Calculated properties

Task: estimate the r²SCAN result for orthorhombic PbSbO₂At (Cmcm).
Answer: electron density of states mass 0.47 m_e, effective density of conduction states at 300 K 8.1e+18 per cm³, distance to the next conduction band 0.01 eV, hole mass 0.60 m_e, hole density of states mass 3.7 m_e and effective density of valence states at 300 K 1.8e+20 per cm³

Task: estimate the PBEsol+DMFT result for the (100) surface of CsCo2S2 (I4/mmm) (3.7 Å film).
Answer: largest lasting moment of a d shell in the paramagnet 1.016 μB, largest instantaneous moment of a d shell 1.609 μB and mass enhancement of the quasiparticles 3.441

Task: estimate the LDA result for γ-TiAl (P4/mmm) (+3.6% shear strain between [001] and [110]).
Answer: lowest optical phonon at the zone centre (negative if imaginary) 263.9 cm⁻¹

Q: What does r²SCAN give for orthorhombic Ba₄ZnSi₃ (barium zinc silicide) (Pmm2)?
A: The elastic constant (C44) is 15.7 GPa, the elastic constant (C55) is 10.6 GPa and the elastic constant (C66) is 31.2 GPa.

Q: What does r2SCAN+rVV10 give for orthorhombic Rb₂Ga₂P₂S₉ (Pmn2₁)?
A: The field gradient Vzz (Ga) is -4.67 ×10²¹ V/m², the field gradient's asymmetry (Ga) is 0.92, the quadrupole coupling size (Ga) is 19.3 MHz and the highest NQR line (Ga) is 10.9 MHz.

Task: estimate the HSE06 with spin–orbit coupling result for conduction electrons in triclinic C₈H₅N₄NaO₄ (P1̄) (remark: The electrons are so heavy that they may hop rather than move in bands, which the calculation assumes).
Answer: Seebeck coefficient at 600 K (doping 1e+18 per cm³) -721 μV/K, Seebeck coefficient at 600 K (doping 1e+19 per cm³) -522 μV/K, Seebeck coefficient at 600 K (doping 1e+20 per cm³) -324 μV/K and Seebeck coefficient at 600 K (doping 1e+21 per cm³) -122 μV/K

Task: estimate the r²SCAN result for tetragonal intermetallic TaPd (P4/nmm) (at 600 K) (remark: metallic, and in good metals electrons carry most of the heat; by r2SCAN, their part is 50 W/(m K) at 300 K; the lattice part leaves out scattering by electrons, so may be too high).
Answer: lattice thermal conductivity (a) 8.4 W/(m K), lattice thermal conductivity (b) 8.4 W/(m K) and lattice thermal conductivity (c) 6.1 W/(m K)

Task: estimate the r²SCAN result for Y3Ga3Ge (Imm2).
Answer: magnetic moment 0.09 μB/atom

Q: What does r²SCAN give for Fe5Si3 (Cmmm)?
A: The formation energy is -0.21 eV/atom.
As measured, Fe5Si3 (P63/mcm) has a formation enthalpy of -244.8 kJ/mol.

Q: What does r²SCAN give for tetragonal intermetallic Nb₅Mo₄Ru (P4/mmm)?
A: The unscreened plasma energy of free electrons is 5.91 eV, the least unscreened plasma energy over polarisations is 4.80 eV, the lowest plasmon is 11.11 eV, the plasmonic quality −ε1/ε2 at 633 nm is 0.25, the sunlight absorbed by an opaque piece is 33 % and the daylight through a 10 nm film is 17 %.

Task: estimate the LDA result for a neutral Hf self-interstitial in monoclinic ordered HfS₁.₅Se₀.₅ (Pm) (24-atom cell, from the pure elements) (remark: doubtful: it includes the strain energy of another functional's geometry).
Answer: formation energy -1.63 eV

Task: estimate the r²SCAN result for triclinic Na₂AgHgF₈ (sodium silver mercury fluoride) (P1̄).
Answer: nearest neighbours (Ag–F) 1.93 Å, nearest neighbours (Hg–F) 2.06 Å and nearest neighbours (Na–F) 2.33 Å

Q: What does r2SCAN+U give for LiMnVO4 (Cmcm)?
A: The Neel temperature is 25 K, the mean field temperature is 48 K, the Curie Weiss temperature is -30 K, the magnon bandwidth is 5.1 meV, the fastest magnon speed is 2.0 km/s and the slowest magnon speed is 0.81 km/s.

Q: What does r2SCAN with HSE06 band edges give for the H interstitial in monoclinic BaPd₂S₄ (barium palladium sulfide) (P2₁/m) (remark: further charges may be stable)?
A: The emission width at 300 K (hole capture at charge -1) is 0.30 eV.

Task: estimate the HSE06 result for Cs3Ca2CdF9 (P-3m1).
Answer: calculated band gap 7.83 eV

Task: estimate the r²SCAN result for AlB2-type ZrB2 (P6/mmm).
Answer: strongest Raman line 775 cm-1

Q: What does r²SCAN give for BaZnAsF (P4/nmm)?
A: The bulk modulus is 55 GPa.
Measurements on it find a bulk modulus of 56 GPa (powder, synchrotron XRD in a diamond anvil cell to 17.5 GPa).

Task: estimate the r2SCAN+rVV10 result for rhombohedral KDyS₂ (potassium dysprosium sulfide) (R3̄m).
Answer: mean Bader charge (K) 0.80 e, mean Bader charge (Dy) 1.97 e and mean Bader charge (S) -1.38 e

Task: estimate the r2SCAN+rVV10 result for the ZrS(001)/hexagonal BN(0001) interface (remark: this method failed a lab check: work of separation).
Answer: work of separation 0.377 J/m²

Q: What does vdW-DF give for MgAg2SnS4 (I-42m)?
A: The calculated smallest direct gap is 0.754 eV.

Q: What does r²SCAN give for orthorhombic ordered Na₀.₇₅Li₀.₂₅Cl (Imm2)?
A: The static dielectric constant is 6.3.

Q: What does PBEsol give for the (100) surface of NiAg2Al4 (I4mm) (5.7 Å film) (remark: doubtful: the cells may differ in a second way, such as a distortion that only some of them made, so their differences needn't come from the stated change)?
A: The distance between the film's outermost nuclei is 5.253 Å.

Task: estimate the r²SCAN result for Ti2AlN (R-3m).
Answer: unscreened plasma energy of free electrons 3.73 eV, lowest plasmon 16.18 eV, sunlight absorbed by an opaque piece 45 %, daylight through a 10 nm film 22 %, width of hyperbolic range 0.00 eV and mean interband ε2 from 800 to 2500 nm 30

Task: estimate the r2SCAN+rVV10 result for rhombohedral Tl₄SmY₃S₈ (thallium samarium yttrium sulfide) (R3̄m).
Answer: electron density of states mass 1.1 m_e, effective density of conduction states at 300 K 2.8e+19 per cm³, distance to the next conduction band 0.05 eV, hole mass 0.36 m_e, hole density of states mass 0.40 m_e and effective density of valence states at 300 K 6.3e+18 per cm³

Q: What does r2SCAN+rVV10 give for La6TeSe3S2 (C2/m)?
A: The calculated band gap is 0.00 eV.

Task: estimate the r²SCAN result for cubic intermetallic TiPdAuZn (F4̄3m).
Answer: interband ε2 (0.5 eV) 87, interband ε2 (0.75 eV) 44, interband ε2 (1 eV) 21, interband ε2 (1.25 eV) 16, interband ε2 (1.5 eV) 17 and interband ε2 (2 eV) 13

Task: estimate the r²SCAN result for orthorhombic MgCdZnSe₃ (magnesium cadmium zinc selenide) (Imm2).
Answer: lowest optical phonon at the zone centre (negative if imaginary) 47.48 cm⁻¹, mean lattice thermal conductivity at 300 K 7.125 W/(m K) and mean lattice thermal conductivity at 300 K with a single isotope of each element 7.372 W/(m K)

Q: What does r²SCAN give for tetragonal Rb₂ClF₆ (I4/mmm)?
A: The energy above hull is 32 meV/atom, the cohesive energy is 2.59 eV/atom and the density is 3.37 g/cm³.

Task: estimate the r2SCAN+rVV10 result for orthorhombic CsBeCrTe₃ (cesium beryllium chromium telluride) (Cmcm).
Answer: formation energy -0.69 eV/atom

Q: What does HSE06 give for monoclinic C₆H₂Cl₃OTl (001) (C2/c) (H-terminated, with Cl beneath, from the bulk band edges)?
A: The surface ionization energy is 5.53 eV.

Task: estimate the PBEsol result for tetragonal ordered Ba₀.₅Sr₀.₅LiSF (P4mm).
Answer: electron effective mass 0.56 m_e

Q: What does r2SCAN+rVV10 give for tetragonal Na₂HgSnSe₄ (sodium mercury tin selenide) (I4̄)?
A: The calculated band gap is 1.44 eV.